Simulation summary

We ran r²SCAN on NaCl-type lutetium mononitride (remark: without LO-TO splitting) and found that its highest phonon wavenumber at q = 0 (without LO–TO splitting) is 214 cm-1. In experiments on LuN (Fm-3m), the highest zone-centre phonon is 273 cm⁻¹ (film, far-infrared FTIR).
When calcium neptunate (CaNpO4) in C2/m, monoclinic is calculated with Boltzmann equation in r2SCAN+rVV10, the relative coherence contribution to the lattice thermal conductivity at room temperature (BTE, r2SCAN) is 2.71 % and the average frequency-normalised phonon linewidth at room temperature (Boltzmann transport, r2SCAN) is 1.94 %.